formula  space group  case  functional  remark  result  measured
C16H13Cl2FN2OS  P-1  -  r2SCAN+rVV10  -  valence-band separation E_v1 − E_v2 0.08 eV  -
Y2CaTe3 (010) surface  Immm  film thickness 12.2 Å  mBEEF  -  calculated VBM–CBM gap 0.00 eV  -
CuAgBr2  Cm  -  r2SCAN+rVV10  -  hull distance 76 meV per atom; crystal binding energy relative to isolated atoms 2.89 eV/atom; density 5.38 g/cc  -
Hf2CrN3  Immm  -1.5% biaxial strain in the (001) plane  DFT-PBEsol  without LO-TO splitting  highest-frequency Γ mode without LO–TO splitting 656 cm-1  -
Ga2AsSe4  P4/nnc  -  r2SCAN+rVV10 shifted to the HSE06 gap  -  calculated absorption onset energy minus bandgap 0.17 eV; lowest photon energy with direct absorption coefficient α_dir ≥ 10 μm⁻¹ 2.59 eV; linear absorption coefficient (direct transitions, 589 nm) 0.00 per μm; ideal solar cell efficiency η (thickness L = 0.5 μm, direct absorption) 14.6 %  -
chalcopyrite silver aluminum sulfide  I-42d  at p = 0.5 GPa  r2SCANh  -  calculated VBM–CBM gap 3.20 eV  AgAlS2 (I-42d) at ambient pressure: band gap 3.13 eV (single crystal, room-temperature gap)
AlNi2ScY  Imm2  -  DFT (r2SCAN)  -  B_0 105 GPa  -
BiBa3Te  P21/m  -  r2SCAN+rVV10  -  electric field gradient V_zz at Bi -17.3 ×10²¹ V/m²; EFG asymmetry parameter η at the Bi site 0.09; Bi quadrupolar coupling magnitude 177 MHz; maximum bismuth nuclear quadrupole resonance (NQR) frequency 29.4 MHz; electric field gradient V_zz at Te 1.56 ×10²¹ V/m²; EFG asymmetry parameter η at the Te site 0.51  -
RuGe  P6/mmm  in the unit cell of FeGe  HISS  -  calculated VBM–CBM gap 0.00 eV  unstrained RuGe (B20 cubic, P213): band gap 0.15 eV (ceramic, electrical resistivity)
SrAuPtSi2  I-4m2  -  HSE12s+SOC  -  calculated VBM–CBM gap 0.00 eV  -
MoPF6  R-3  -  hybrid DFT (HSE06)  -  maximum local spin moment 2.628 Bohr magnetons; median of the energy distribution of optical transitions 9.727 eV  -
SnBa3P3  P21/c  -  r2SCAN + SOC  The undoped crystal's own electrons and holes change the coefficient by 10 μV/K or more up to 10¹⁸ per cm³ at 900 K, and the second set's often at heavier doping and lower temperature too. Those values hang on the gap, and on giving electrons and holes the same relaxation time. r2SCAN usually makes a gap too narrow. HSE06 gives these bands a gap of 1.37 eV  Seebeck coefficient at zero doping and T = 600 K 298 uV/K; Seebeck coefficient at zero doping and T = 900 K 241 uV/K  -